First-principles data

* anti-La2O3-type Mg3Sb2, -3% (0001) biaxial strain: LAK average volume per atom 25.6 Å^3/atom [lab value: unstrained Mg3Sb2 (P-3m1): volume = 26.18 Å³/atom (diffraction)]
* tetragonal TmBi2O4I [P4/mmm]: r²SCAN+rVV10 average volume per atom 17.9 Å^3/atom [lab value: volume = 18.01 Å³/atom (diffraction)]
* cubic CsIn [Fd-3m]: optB88-vdW Fermi-surface average of v_F 3.291 10⁵ m/s
* rhombohedral Y2BeN2S [R-3m]: r2SCAN crystal density 4.02 g/cm^3, cohesive energy E_c 5.93 eV/atom